- LaC2BrO6 (C2/c): r2SCAN meta-GGA volume 15 Å³ per atom
- C₁₉H₁₁N₃ (P1̄): r2SCAN+rVV10 volume 10 Å³ per atom
- Nb₃Ni₂ (P6₃/mmc): MS0 volume 16 Å³ per atom
- Mg₂VO₃ (Cm): r2SCAN+U volume 10 Å³ per atom
- Ti₆O (Cmmm): r2SCAN meta-GGA volume 15 Å³ per atom [experiment: Ti6O (P-31m): volume = 15.43 Å³/atom (diffraction)]
- Nb₅Si₃ (I4/mcm): SCAN volume 16 Å³ per atom [experiment: volume = 15.91 Å³/atom (diffraction)]
- Ge₃MoF₉ (Cc): r2SCAN+U volume 17 Å³ per atom
- rock-salt BaO (Fm-3m): PET-OMAD-S (machine-learned potential) volume 21 Å³ per atom
- Sr₃Ga (P6₃/m): r2SCAN meta-GGA volume 40 Å³ per atom
- C₁₀H₄F₂O₂S (Pnma), at p = 3 GPa: HSE06+D3 volume 10 Å³ per atom [experiment: C10H4F2O2S (Pnma) at ambient pressure: volume = 11.22 Å³/atom (120 K, diffraction)]
- NaCuS (P63/mmc): vdW-DF-cx volume 18 Å³ per atom
- Ga4PAs3 (P-4m2): GFN1-xTB (tight binding) volume 24 Å³ per atom
- Ba₂Sr₂LaAl₃Ta₂O₁₅ (R3̄m): r2SCAN meta-GGA volume 12 Å³ per atom
- Cs2HfW3O12 (C2): r2SCAN meta-GGA volume 16 Å³ per atom
- VCo₂ (Immm): r2SCAN meta-GGA (remark: doubtful) volume 11 Å³ per atom
- LaYSc₂In₄ (R3̄m): r2SCAN meta-GGA volume 26 Å³ per atom
- NaCu₃Se₂ (P3̄m1): r2SCAN meta-GGA volume 23 Å³ per atom
- Ho₀.₇₅₄Y₀.₂₄₆N (Fm3̄m), random alloy: r2SCAN meta-GGA volume 14 Å³ per atom
- Mg4RhPd (P4/mmm): r2SCAN meta-GGA volume 17 Å³ per atom
- Zr3In (Cmcm): r2SCAN meta-GGA volume 23 Å³ per atom [experiment: Zr3In (Pm-3m): volume = 22.18 Å³/atom (diffraction)]
- TbSn3Bi5 (Pm), no spin: r2SCAN+rVV10 volume 34 Å³ per atom
- Sc₃S (Cmcm), +3% strain applied along the [010] axis: DFT (PBEsol) volume 20 Å³ per atom
- Be₂Ge (Fm3̄m): r2SCAN meta-GGA volume 13 Å³ per atom
- YFeAl₄ (Pmma): r2SCAN meta-GGA volume 17 Å³ per atom
- Fe₅Rh (C2/m): DFT (PBEsol) volume 12 Å³ per atom
- ScZr₂AlN (P4/mmm): r2SCAN meta-GGA volume 17 Å³ per atom
- Li2In2GeSe6 (Cc): HSE06 hybrid DFT volume 27 Å³ per atom [experiment: volume = 25.68 Å³/atom (296 K, diffraction)]
- AgCu₂GaO₄ (I4̄2m): vdW-DF-cx (remark: doubtful: it relaxed to a cell whose proportions differ from the given one's by over 8%) volume 11 Å³ per atom
- Sc2Mg3Al2 (Cmmm): r2SCAN meta-GGA volume 21 Å³ per atom
- Pb₃SnS₄ (Cmmm), at p = 3 GPa: PET-OMat-S (machine-learned potential) volume 25 Å³ per atom
- Sc₃Ti₂Ta₂AlB₈C₂ (P6̄m2): r2SCAN+rVV10 volume 11 Å³ per atom
- MgIn₂S₄ (P4̄2m): MS2 volume 25 Å³ per atom [experiment: MgIn2S4 (Fd-3m): volume = 21.80 Å³/atom (diffraction)]